| Compound | Space group | System | Theory | Result | experiment |
|---|---|---|---|---|---|
| ZnMnPN$_{3}$ | P2$_{1}$ | - | r2SCAN+rVV10 | largest site-resolved magnetic moment 3.87 μ_B; μ_0M_s 0.00 T; E(lowest non-FM order) − E(FM) -117.7 meV per magnetic atom | - |
| SrMn$_{2}$O$_{4}$ | C222$_{1}$ | - | r2SCAN+U+rVV10 | calculated minimum direct band gap 1.48 eV | - |
| Ac$_{4}$Bi$_{3}$Po | I4/mmm | - | r2SCAN+rVV10 | net spin moment 0.00 μB per atom | - |
| SrHg$_{2}$Tl$_{2}$ | I4/mmm | - | r2SCAN | net spin moment 0.00 μB per atom | - |
| PtMg | P2$_{1}$3 | - | r2SCAN | DOS within ~0.2 eV of E$_{F}$ 0.357 states/eV per atom | - |
| monoclinic LaBiOS$_{2}$ | - | start: r²SCAN | G₀W₀@r2SCAN | minimum over k of E$_{c}$(k) − E$_{v}$(k) in r2SCAN-based G0W0 1.41 eV; offset of the smallest direct gap above the band gap in G0W0 starting from r2SCAN 0.00 eV | LaBiOS2 (layered BiS2-type, P4/nmm): band gap = 1.1 eV (ceramic, 300 K, ultraviolet photoemission) |
| Li | Fm$\bar{3}$m | - | r2SCAN+rVV10 | calculated E$_{g}$ 0.00 eV | Li (phase not stated): band gap = 0 eV (a metal, no gap) |
| La2FeCrO6 | P21/c | - | r2SCAN+U | crystal density 6.65 g/cm³; signed distance to the hull of all other phases (positive above) 9 meV/atom | - |